DFT results

ZrNi4Sn [F-43m] was studied in DFT-r2SCAN, where its Ni–Ni nearest-neighbor distance equals 2.43 angstrom, its nearest-neighbour bond length d(Ni–Sn) equals 2.85 angstrom and its nearest-neighbour bond length d(Zr–Ni) equals 2.85 angstrom.
TlPH$_{2}$Se$_{2}$ [C2/m] was studied in r²SCAN+rVV10, where its conduction-band effective mass equals 0.43 m_0.
PbRb$_{2}$GeBr$_{6}$ [P2$_{1}$/c] was studied in r²SCAN+rVV10, where its average atomic basin volume of rubidium from Bader analysis equals 29.0 Å³, its average atomic basin volume of lead from Bader analysis equals 24.8 Å³, its average atomic basin volume of germanium from Bader analysis equals 17.4 Å³ and its average atomic basin volume of bromine from Bader analysis equals 40.4 Å³.
LaTiBi3 [Pbcm] was studied in r²SCAN+rVV10, where its mean atomic volume equals 28.7 Å3/atom.
Within DFT-PBE, η-Sn$_{4}$Au [Ccce] is found to have a heat of formation of -0.07 eV atom⁻¹. As measured, Sn4Au (phase not stated) has a formation enthalpy of -9.25 kcal/mol (298.15 K).
Within DFT-r2SCAN, IrRuZrHf [F-43m] is found to have a heat of formation of -0.84 eV atom⁻¹.
half-Heusler ZrCoSb [F-43m] was studied in r²SCAN+D3, where its a-axis lattice constant equals 6.036 angstrom. Experimentally, ZrCoSb (F-43m) has a = 6.068 Å (half-Heusler).
Within DFT-r2SCAN, Rh$_{3}$V$_{12}$Si [Pmmm] is found to have an ε′(633 nm) of -8.6 and an imaginary dielectric function ε$_{2}$(633 nm) of 41.
Within DFT-r2SCAN, Cu$_{5}$Sr$_{2}$F$_{14}$ [C2/c] is found to have a Pugh ratio (K/G) of 5.50, a longitudinal sound velocity v$_{L}$ of 4.17 km/s, a transverse speed of sound of 1.59 km/s, a Debye sound velocity v$_{D}$ of 1.81 km/s, a Debye characteristic temperature of 233 K and a κ$_{ph}$,min of 0.77 W/m-K.
AuPdS$_{2}$ [R-3m] was studied in DFT-r2SCAN, where its Fermi-level DOS including spin-orbit effects equals 0.57 per eV per atom.
Within DFT-PBEsol, Lu$_{2}$YLa$_{3}$O$_{9}$ [P3m1] is found to have a mean atomic volume of 14.4 Å3/atom.
Within DFT-r2SCAN, Cu$_{4}$CaBa$_{2}$O$_{8}$ [Cmmm] is found to have a total magnetic moment per atom of 0.00 μ_B/atom.
Within DFT-r2SCAN, HfZr2CoRh2Al3 [Amm2] is found to have an electronic density of states at the Fermi level N(E$_{F}$) of 0.51 per eV per atom.
Within DFT-HSE06, LiAuCm4O8 [Cmmm] is found to have a theoretical min. direct gap of 3.18 eV and a theoretical band gap with SOC of 2.46 eV.
CsRbMnBr4 [P21/m] was studied in DFT-HSE06, where its magnitude of the largest Mn magnetic moment within atomic spheres equals 4.38 μB.
Within r²SCAN+rVV10, C$_{20}$H$_{32}$CdN$_{4}$O$_{6}$S$_{2}$ [P-1] is found to have a convex hull distance ΔE$_{hull}$ of 164 meV per atom, an energy of cohesion of 4.49 eV atom⁻¹ and a D$_{calc}$ of 1.78 g cm⁻³.
Within HSE03, RuTa$_{3}$ [Pm-3n] is found to have a theoretical band gap of 0.00 eV.
C7H4ONBr [P21] was studied in r²SCAN+rVV10, where its convex hull distance ΔE$_{hull}$ equals 459 meV per atom, its energy of cohesion equals 5.12 eV atom⁻¹ and its D$_{calc}$ equals 2.08 g cm⁻³.
Within DFT-r2SCAN, Ti$_{2}$CN [R-3m] is found to have a R(450 nm) of 35 %, a R(550 nm) of 29 %, a R(633 nm) of 28 % and a R(650 nm) of 28 %.
V5TaIr2 [P-4m2] was studied in DFT-r2SCAN, where its room-temperature resistivity equals 18.4 uOhm cm.
Sc2RhAl [F-43m] was studied in DFT-r2SCAN, where its mean atomic volume equals 17.1 Å3/atom.
Within r²SCAN+rVV10 with HSE06 band edges, Zr on Pr's site in Cs3Pr2PmS6 [C2/m] (in the growth that favours it most) (remark: further charges may be stable) is found to have a defect formation energy at the valence band maximum (q = +1) of -1.94 eV, a defect formation energy at the valence band maximum (q = 0) of 0.70 eV and a defect formation energy at the valence band maximum (q = -1) of 4.14 eV.
AlTa$_{2}$C [P6$_{3}$/mmc] was studied in DFT (LDA), where its mean atomic volume equals 13.8 Å3/atom.
Within DFT-r2SCAN, Rh$_{2}$LiSi [Immm] is found to have a mean atomic volume of 11.8 Å3/atom.
CuScS$_{2}$ [R-3m] was studied in HISS, where its minimum optical phonon frequency ω$_{min}$ at the Γ point (imaginary modes negative) equals 82.19 cm-1.
C$_{19}$H$_{11}$F$_{3}$FeO$_{4}$ [P-1] was studied in r²SCAN+rVV10, where its convex hull distance ΔE$_{hull}$ equals 298 meV per atom, its energy of cohesion equals 5.38 eV atom⁻¹ and its D$_{calc}$ equals 1.71 g cm⁻³.
Within r²SCAN+rVV10, MgBi$_{4}$Te$_{7}$ [P-3m1] is found to have a bulk modulus B of 31 GPa.
C$_{10}$H$_{22}$Cl$_{6}$Ga$_{2}$Se$_{2}$ [P-1] was studied in r²SCAN+rVV10, where its convex hull distance ΔE$_{hull}$ equals 22 meV per atom, its energy of cohesion equals 3.93 eV atom⁻¹ and its D$_{calc}$ equals 2.11 g cm⁻³.
the AgScTe$_{2}$ (11-20) surface [R3m] (4.2 Å film) was studied in PET-OMAD-S+D3(BJ) (machine-learned potential), where its specific surface energy equals 0.64 J/m2.
Within r²SCAN with HSE06 band edges, the crystalline Ta$_{3}$NbC$_{4}$–a-ZrO$_{2}$ interface, with 4.5 O/nm² at the interface (remark: a learned potential made the glass; doubtful) is found to have a Schottky barrier height for holes of 4.08 eV.
Al$_{2}$BaH$_{2}$ [P-3m1] was studied in DFT-r2SCAN, where its mean atomic volume equals 18.7 Å3/atom.
TaNbCo3Ni [R3m] was studied in DFT (LDA), where its heat of formation equals -0.27 eV atom⁻¹.